Simulation summary

Calculations on ordered ZnSn0.5Ge0.5As2 (I-4) with r2SCAN meta-GGA yield a V/N of 23.9 Å³/atom.

Calculations on CaPtN (P42/mmc) with r2SCAN meta-GGA yield a V/N of 16.8 Å³/atom.

With r2SCAN meta-GGA, we obtain for CrTi5N6 (C2/m) a V/N of 9.4 Å³/atom.

Calculations on A15 V3Ir (-1.2% biaxial strain parallel to (110)) with MACE-MPA-0 (machine-learned potential) yield a V/N of 13.2 Å³/atom. As measured, unstrained V3Ir (Pm-3n) has a volume of 13.70 Å³/atom (diffraction).